Computed values

Formula	Space group	experimental value	Functional	Remark	Heat of formation [eV per atom]
orthorhombic MnFe₂Ga₃	Cmmm	-	PET-OMat-S (machine-learned potential)	-	-0.10
monoclinic Pd₁₂Cu₅Au	C2/m	-	r²SCAN	-	-0.06
orthorhombic Ti₃Al	Pmmn	Ti3Al (P63/mmc): formation enthalpy = -96 kJ/mol, or -0.25 eV/atom	r²SCAN	-	-0.28
Pb2ZnHgTe4	Cmmm	-	PET-MAD-S 1.6 (machine-learned potential)	-	-0.30
tetragonal U₃Si₂C₂	I4/mmm	-	LDA	-	-0.17
orthorhombic HfTiN₂	Pmmn	-	PET-OMat-S (machine-learned potential)	-	-1.79
monoclinic Ca₃Al₂P₄	C2/c	-	AM05	doubtful: it includes the strain energy of another functional's geometry	-1.00
rhombohedral In₄AlSb₄As	R3m	-	SG4	-	-0.02
CaAu2In2	P21/m	-	r²SCAN	-	-0.56
tetragonal Cs₅AuO₂Te	P4/mmm	-	GGA-PBEsol	-	-1.06
cubic Ta₃Ru	Fm3̄m	-	MACE-MPA-0 (machine-learned potential)	-	-0.23
rhombohedral Ga₄BP₄Sb	R3m	-	GGA-PBEsol	-	-0.09
tetragonal Mg₃Fe₂Ga₄Te₁₂	I4̄2m	-	r2SCAN+rVV10	-	-0.45
B2 ScRu	-	formation enthalpy = -89 kJ/mol, or -0.461 eV per atom (by direct synthesis calorimetry)	rVV10	-	-0.55
tetragonal Cs₃TaSe₄	I4̄2m	-	PET-OMAD-S (machine-learned potential)	-	-1.03
tetragonal CaZr₄Zn₅	P4/mmm	-	PET-OMat-S (machine-learned potential)	-	-0.26